Ga<sub>9</sub>As<sub>7</sub>S<sub>2</sub>Cl<sub>2</sub> (No. 44) was studied in vdW-DF3-opt2, where its volume equals 23.9 Å³ per atom.

Within PBEsol, alpha-titanium (at 15 GPa) is found to have a volume of 15.0 Å³ per atom. When Ti (P63/mmc) at ambient pressure is measured, the volume is 17.64 Å³/atom (diffraction).